compound & symmetry & case & method & remark & result & experiment \\
\hline
tetragonal indium bismuth telluride In2BiTe (110) & P4/mmm, no. 123 & - & r2SCAN+rVV10 & - & WF 4.4 eV & - \\
monoclinic potassium lead titanium telluride K2PbTiTe4 & P2/m, no. 10 & - & r²SCAN & doubtful & lowest Γ-point phonon frequency excluding acoustic modes (imaginary reported as negative) -61.23 cm⁻¹ & - \\
TiNiCuZn & F-43m & - & r²SCAN & - & elastic shear modulus 56.0 GPa; Young's modulus 151 GPa; Poisson's coefficient ν 0.35; density 7.71 g/cc; bulk modulus B 162 GPa; universal elastic anisotropy index 2.4 & - \\
orthorhombic Ba-Mg-In compound Ba8Mg2In & Immm, no. 71 & - & r²SCAN & - & ΔHf -0.1 eV per atom & - \\
triclinic C18H12N4 & P-1, no. 2 & - & DD-r2SCANH & - & calculated E_gap 3.0 eV & - \\
m-ZrO2 & - & Mg dopant on a Zr site next to an Al dopant on a Zr site & HSE & the host may rearrange around Al_Zr–Mg_Zr(0) & pairing energy (neutral defects, energy released on pairing) 1.18 eV & - \\
I-42d AgInS2(101) on I-42d AgGaSe2(101) & - & - & HSE & not checked against measurements & valence band offset of AgInS2 with respect to AgGaSe2 -0.33 eV; conduction band offset of AgInS2 with respect to AgGaSe2 -0.27 eV & - \\
tetragonal Sc-Ti-Rh compound ScTiRh6 & P4/mmm, no. 123 & - & r²SCAN & - & elastic shear modulus 111 GPa; Young's modulus 286 GPa; Poisson's coefficient ν 0.29; density 10.3 g/cc; bulk modulus B 224 GPa; universal elastic anisotropy index 0.60 & - \\
orthorhombic hafnium cobalt nitride Hf3CoN & Cmcm, no. 63 & - & r²SCAN & - & (ρλ)_max (worst transport axis) 38.7 ×10⁻¹⁶ Ω m²; spin polarisation of the current 18 % & - \\
HfGeSi & Cmcm & - & r2SCAN+rVV10 & - & V/N 17 Å³/atom & - \\
tetragonal ordered Sr0.5Ca0.5S & P4/mmm, no. 123 & - & GGA-PBEsol & - & V/N 25 Å³/atom & - \\
amorphous Zr38Hf37Ti25 oxide & - & - & r²SCAN & a learned potential made the glass & zero-frequency dielectric constant 22.736 & - \\
trigonal ordered In0.375Ga0.625Se0.625S0.375 & P3m1, no. 156 & at 3 GPa & r2SCAN+D3(BJ) & - & calculated E_gap 1.2 eV & - \\
rhombohedral zinc indium oxide Zn3In2O6 & R3m, no. 160 & - & r2SCAN shifted to the HSE06 gap & - & RI (long-wavelength limit) 1.98; electronic contribution to the dielectric constant 3.92; real part of the complex refractive index at 589 nm 2.10; long-wavelength birefringence 0.021; Δn at 589 nm 0.032; direct optical absorption onset E_onset at 1 μm⁻¹ 2.28 eV & - \\
monoclinic cesium cobalt palladium oxide Cs2CoPdO4 & C2/m, no. 12 & - & HSE & - & calculated smallest valence-to-conduction band separation at the same k-point 2.32 eV & - \\
hcp Ti & P6_3/mmc, no. 194 & v_Ti-mediated Ga_Ti diffusion & r²SCAN & - & migration energy barrier Em parallel to the (0 0 1) plane 0.85 eV; highest saddle-point energy for solute jumps 0.85 eV; upper bound to the energy barrier for migration in three dimensions 1.14 eV; Ea for diffusion 3.13 eV; vacancy formation energy E_f 2.34 eV; Eb(sol–vac) (attraction positive) 0.06 eV & - \\
tetragonal ordered Sr0.5Ca0.5O & I4_1/amd, no. 141 & - & GW (G0W0 from r2SCAN) & - & calculated smallest valence-to-conduction band separation at the same k-point 6.01 eV; quasi-particle pole strength at the valence band top 0.77; QP weight at the CBM 0.85; calculated energy gap including spin-orbit interaction 5.99 eV; calculated smallest direct gap including spin–orbit coupling (SOC) 5.99 eV & - \\
tetragonal MgSr5P2F & I4/mcm, no. 140 & - & r²SCAN & - & density 3.28 g/cc; cohesive energy per atom 3.43 eV per atom & - \\
rutile TaO2 & P4_2/mnm, no. 136 & +2.25% uniaxial strain along [100] & GGA-PBEsol & - & V/N 12 Å³/atom & unstrained TaO2 (I41/a): volume = 11.31 Å³/atom (diffraction) \\
hexagonal rubidium strontium antimonide RbSrSb & P6_3/mmc, no. 194 & on the lattice of KSrSb & PBEsol+D3 & - & calculated minimum direct band gap 0.760 eV & - \\
MnFe2 & Cmcm & - & r²SCAN & - & (ρλ)_max (worst transport axis) 13.1 ×10⁻¹⁶ Ω m²; spin polarisation of the current 71 % & - \\
PrRhGe & Pnma & - & r²SCAN & - & electric field gradient Vzz at Rh 7.36 ×10²¹ V/m²; Rh-site field-gradient asymmetry parameter 0.25; electric field gradient Vzz at Ge 4.29 ×10²¹ V/m²; Ge-site field-gradient asymmetry parameter 0.15; Ge quadrupolar coupling constant CQ (absolute value) 20.3 MHz; highest pure quadrupole resonance frequency of germanium 3.38 MHz & - \\
InGeSb & P3m1 & - & r2SCAN+rVV10 & - & V/N 31 Å³/atom & - \\
monoclinic CO2Cl2 & C2/m, no. 12 & - & r2SCAN+rVV10 & - & V/N 19 Å³/atom & - \\